With r²SCAN, we obtain for Mn₃Sr₂As₂O₂ (I4/mmm, tetragonal) a maximum spin moment within an atomic sphere of 3.87 μB. Experimentally, Mn3Sr2As2O2 (I4/mmm) has an ordered moment of 3.4 μB (for Mn, 4 K, neutron powder diffraction). Calculations on C₂₂H₁₂Cl₂N₂O (P1̄, triclinic) with r2SCAN+rVV10 yield a mean C Bader volume of 10.4 Å³, a mean H Bader volume of 6.2 Å³, a mean O Bader volume of 17.8 Å³, a mean N Bader volume of 16.7 Å³ and a mean Cl Bader volume of 30.8 Å³. With PET-OMat-S+D3(BJ) (machine-learned potential), we obtain for Zn₅CdSe₆ (R3m, rhombohedral) an E_f of -0.63 eV atom⁻¹. Calculations on LaNi6Al6 (Immm) with r²SCAN yield a width of the hyperbolic region of 0.00 eV and an interband ε_2 averaged over 800–2500 nm of 43.